Computed values

| crystal | symmetry | system | experimental value | method | remark | V/N [Å^3/atom] |
|---|---|---|---|---|---|---|
| TaNb$_2$Mn | P4/mmm | - | - | r2SCAN meta-GGA | - | 16.8 |
| SiSTe | R$\bar{3}$m | -0.75% biaxial strain in the (0001) plane | - | optB86b-vdW | - | 22.3 |
| Au$_{14}$SnSb | Amm2 | - | - | r2SCAN meta-GGA | - | 19.3 |
| CrCo$_3$Ga$_8$ | P4/mmm | - | - | r2SCAN meta-GGA | - | 14.6 |
| Na$_2$MoO$_3$(SeO$_3$) | P2$_1$3 | - | volume = 14.69 Å³/atom (diffraction) | r2SCAN meta-GGA | - | 14.5 |
| In$_3$Ga$_2$Al$_2$As$_7$ | I$\bar{4}$m2 | - | - | TM | doubtful: the cell isn't fully relaxed | 24.8 |
| Li3OCl | Pm-3m | - | - | r2SCAN meta-GGA | - | 11.4 |
| Y2ScGaN4 | Pmmm | - | - | MACE-MPA-0+D3(BJ) (machine-learned potential) | - | 12.7 |
| Li$_2$BaSiSe$_4$ | I$\bar{4}$2m | - | - | r2SCAN meta-GGA | - | 25.2 |
| Pd$_8$Zn$_2$In | Immm | - | - | r2SCAN meta-GGA | - | 15.5 |
| NbVGa | Imma | - | - | r2SCAN meta-GGA | - | 15.3 |
| CoNb4S8 | P63/mmc | - | - | r2SCAN meta-GGA | - | 17.9 |